First-principles data

We ran MACE-MPA-0 (machine-learned potential) on Ge2Si3C2 [R3m, No. 160] (under 2 GPa) and found that its softest optical mode frequency at q = 0 (negative if unstable) is 43.72 cm-1.
We ran r²SCAN+U on MgV5O10 [P1, No. 1] and found that its average volume per atom is 11 A^3/atom.
We ran r²SCAN shifted to the HSE06 gap on MnZrS3 [P21/m, No. 11] and found that its calculated optical absorption onset relative to Eg is 0.21 eV, its direct optical absorption onset E_onset at 10 μm⁻¹ is 2.20 eV, its absorption coefficient at 589 nm from direct transitions is 7.3 per μm and its ideal solar cell efficiency for a 0.5 μm thick absorber with direct absorption only is 27.5 %.
In experiments on Cu3Au (Pm-3m), the bulk modulus is 152 GPa. When auricupride (Cu3Au) is calculated with r²SCAN, the bulk modulus B0 is 161 GPa.
When ZrTa5Si4 [P4/m] is calculated with PBEsol, the ΔEf is -0.6 eV atom⁻¹.
When CoSbS [Pbca, No. 61] is calculated with r²SCAN, the average QTAIM atomic volume of Co is 11.4 Å^3, the average QTAIM atomic volume of Sb is 20.7 Å^3 and the average QTAIM atomic volume of S is 18.3 Å^3.
When Ba7SiO4(BO3)3Br [P63mc, No. 186] is calculated with r²SCAN, the electric field gradient Vzz at Br is -4.66 ×10²¹ V/m², the η of the EFG at Br is 0.00, the magnitude of the Br quadrupole coupling constant is 34.8 MHz and the highest Br NQR frequency is 17.4 MHz.
We ran PBEsol on Li2LaScCd2Sb2As2 [P-3m1, No. 164] (remark: without spin-orbit coupling) and found that its calculated band gap is 0.1 eV.